{"compound": "ordered InTe0.5S2.5", "space_group": "P1, no. 1", "system": "p-type conduction", "method": "HSE06+SOC", "Seebeck coefficient at 600 K (doping 1e+18 per cm³) [μV/K]": 750, "Seebeck coefficient at 600 K (doping 1e+19 per cm³) [μV/K]": 552, "Seebeck coefficient at 600 K (doping 1e+20 per cm³) [μV/K]": 355, "Seebeck coefficient at 600 K (doping 1e+21 per cm³) [μV/K]": 166}
{"compound": "I4KRb2Tl", "space_group": "P2/m, no. 10", "system": "+2.4% strain applied along the [100] axis", "method": "rev-vdW-DF2", "volume [Å³/atom]": 47.0}
{"compound": "Ag3Ca5", "space_group": "I4/mcm, no. 140", "method": "r2SCAN", "electrons outside the atoms per formula unit": 0.12}
{"compound": "strontium selenogallate", "space_group": "Cccm, no. 66", "method": "r2SCAN+rVV10", "bulk modulus [GPa]": 36}
{"compound": "BaLaCuSeS2", "space_group": "Cmcm", "method": "r2SCAN+rVV10", "energy above hull [meV/atom]": 27, "cohesive energy [eV/atom]": 5.18, "density [g/cm³]": 5.10}
{"compound": "Bi30CrGdS8Se40", "space_group": "P1, no. 1", "method": "r2SCAN+rVV10", "energy above competing phases [meV/atom]": 103}
{"compound": "ordered InAs0.125P0.875", "space_group": "F-43m, no. 216", "method": "r2SCAN+rVV10", "energy of formation [eV/atom]": -0.35}
{"compound": "Cs2F6MnNa", "space_group": "C2/m, no. 12", "method": "HSE06", "electronic permittivity": 2.26, "refractive index": 1.50, "birefringence": 0.023, "reflectance below the gap": 0.040, "electronic polarisability [Å³ per formula unit]": 12.1}
{"compound": "CdPt3", "space_group": "Cmmm, no. 65", "method": "r2SCAN", "interband ε2 (0.5 eV)": 82, "interband ε2 (0.75 eV)": 53, "interband ε2 (1 eV)": 37, "interband ε2 (1.25 eV)": 26, "interband ε2 (1.5 eV)": 20, "interband ε2 (2 eV)": 18}
{"compound": "Cu2Fe2Ge4O13", "space_group": "P2_1/m, no. 11", "method": "r2SCAN+U", "calculated least direct gap [eV]": 1.96}
{"compound": "AlGaIn2S4", "space_group": "P1, no. 1", "method": "PBEsol", "lowest optical phonon at the zone centre (negative if imaginary) [cm⁻¹]": 12.72}
{"compound": "Al11CuMg17", "space_group": "Cm, no. 8", "method": "r2SCAN", "nearest neighbours (Cu–Al) [Å]": 2.53, "nearest neighbours (Al–Al) [Å]": 2.66, "nearest neighbours (Mg–Cu) [Å]": 2.83, "nearest neighbours (Mg–Al) [Å]": 2.86, "nearest neighbours (Mg–Mg) [Å]": 2.98}
{"compound": "alpha-germanium monotelluride", "system": "niobium replacing germanium", "method": "r2SCAN+rVV10 with HSE06 band edges", "zero phonon line (electron capture at charge +1) [eV]": 0.54, "relaxation energy (electron capture at charge +1) [eV]": 0.10, "emission peak if radiative (electron capture at charge +1) [eV]": 0.44, "emission width at 300 K (electron capture at charge +1) [eV]": 0.17}
{"compound": "GaYZn", "space_group": "Imm2, no. 44", "method": "r2SCAN", "absorption of a small sphere in water (400 to 700 nm) [μm²/μm³]": 19, "absorption of a small sphere in water (700 to 1350 nm) [μm²/μm³]": 6.4}
{"compound": "BCu2S3", "space_group": "Cmc2_1, no. 36", "method": "r2SCAN", "interband ε2 (0.5 eV)": 29, "interband ε2 (0.75 eV)": 14, "interband ε2 (1 eV)": 9.8, "interband ε2 (1.25 eV)": 4.1, "interband ε2 (1.5 eV)": 2.3, "interband ε2 (2 eV)": 0.61}
{"compound": "Al2Pt3Zr", "space_group": "P6_3/mmc, no. 194", "system": "(10-10) surface, half a layer of ZrPt termination above PtAl", "method": "r2SCAN", "outer atoms move out from slab middle (Zr) [Å]": -0.27, "outer atoms move out from slab middle (Pt) [Å]": -0.26}
{"compound": "Au2NiO6Sc", "space_group": "C2/c, no. 15", "method": "r2SCAN+U", "calculated band gap with spin-orbit coupling [eV]": 0.00}
{"compound": "BTe", "space_group": "P-3m1, no. 164", "method": "HSE06+D3", "calculated smallest direct gap [eV]": 3.422}
{"compound": "IGZO", "space_group": "P2/m, no. 10", "system": "complex of a missing zinc atom and hafnium replacing indium, ordered alloy phase", "method": "HSE06", "remark": "the host may rearrange around Hf_In–v_Zn(+2); a lower state of Hf_In–v_Zn(+2) may be missing; the host may rearrange around v_Zn(+1); a lower state of v_Zn(+1) may be missing", "binding energy (positive if they attract) (Fermi level at the valence band's top) [eV]": -0.64}
{"compound": "Cs2GeHgTe4", "space_group": "I-42m, no. 121", "method": "r2SCAN+rVV10", "energy above hull [meV/atom]": 1, "cohesive energy [eV/atom]": 2.71, "density [g/cm³]": 5.76, "formation energy with spin-orbit coupling [eV/atom]": -0.665}
{"compound": "Na2Nb4O19Se4", "space_group": "P-1, no. 2", "method": "r2SCAN", "bulk modulus [GPa]": 61}
{"compound": "AgCoF5", "space_group": "C2/c, no. 15", "system": "(001) surface, half a layer of F termination above F and F, from the bulk band edges", "method": "r2SCAN+U", "surface ionization energy [eV]": 8.64}
{"compound": "Mg2NiAg", "space_group": "P4/mmm", "method": "r2SCAN", "states at the Fermi level per eV per atom of its element (Ni 3d)": 0.70, "states at the Fermi level per eV per atom of its element (Ag 4d)": 0.030}
{"compound": "AgCaO4V", "space_group": "Pnma, no. 62", "method": "HSE06", "electronic permittivity": 3.78, "refractive index": 1.94, "birefringence": 0.130, "reflectance below the gap": 0.103, "electronic polarisability [Å³ per formula unit]": 11.1}
{"compound": "C13H15N3O2", "space_group": "P2_1/m, no. 11", "method": "r2SCAN+rVV10", "mean Bader basin volume (C) [Å³]": 8.5, "mean Bader basin volume (H) [Å³]": 6.6, "mean Bader basin volume (O) [Å³]": 19.7, "mean Bader basin volume (N) [Å³]": 11.1}
{"compound": "antiperovskite InNNi3", "system": "mobile electrons", "method": "r2SCAN+SOC", "remark": "The undoped crystal's own electrons and holes change the coefficient by 10 μV/K or more up to 10²¹ per cm³ at 300 K, up to 10²¹ at 600 K and up to 10²¹ at 900 K, and the second set's often at heavier doping and lower temperature too. Those values, of which some even have their sign reversed, hang on the overlap, and on giving electrons and holes the same relaxation time. r2SCAN can close a real gap. HSE06 gives these bands no gap", "Seebeck coefficient at 300 K (doping 1e+18 per cm³) [μV/K]": 8, "Seebeck coefficient at 300 K (doping 1e+19 per cm³) [μV/K]": 8, "Seebeck coefficient at 300 K (doping 1e+20 per cm³) [μV/K]": 8, "Seebeck coefficient at 300 K (doping 1e+21 per cm³) [μV/K]": 7}
{"compound": "CuF6NaNi", "space_group": "P-31c, no. 163", "method": "r2SCAN+U", "energy of formation [eV/atom]": -2.18}
{"compound": "Ag2F6Ru", "space_group": "P4_2/mnm, no. 136", "method": "r2SCAN", "effective density of valence states at 300 K [per cm³]": 3.5e+20, "distance to the next valence band of its spin [eV]": 0.10, "distance to the valence top of the other spin [eV]": 0.48}
{"compound": "post-perovskite calcium iridate", "method": "r2SCAN", "bulk modulus [GPa]": 180, "measured": "bulk modulus = 180.2 GPa (powder, in situ x-ray diffraction under pressure)"}
{"compound": "MnTaTe4", "space_group": "C2/m, no. 12", "method": "r2SCAN+SOC", "spin magnetisation [T]": 0.28}
{"compound": "Cu2Se2SnTe2Zn", "space_group": "C2, no. 5", "method": "HSE06+SOC", "undoped Seebeck coefficient (best conducting, 300 K) [μV/K]": -422, "undoped Seebeck coefficient (best conducting, 600 K) [μV/K]": -221, "undoped Seebeck coefficient (best conducting, 900 K) [μV/K]": -154, "undoped Seebeck coefficient (second, 300 K) [μV/K]": -540, "undoped Seebeck coefficient (second, 600 K) [μV/K]": -280, "undoped Seebeck coefficient (second, 900 K) [μV/K]": -190}
{"compound": "CuGe4Ir", "space_group": "I4/mcm, no. 140", "method": "r2SCAN", "unscreened plasma energy of free electrons [eV]": 2.76, "least unscreened plasma energy over polarisations [eV]": 1.85, "lowest plasmon [eV]": 17.96, "sunlight absorbed by an opaque piece [%]": 43, "daylight through a 10 nm film [%]": 15, "width of hyperbolic range [eV]": 0.00}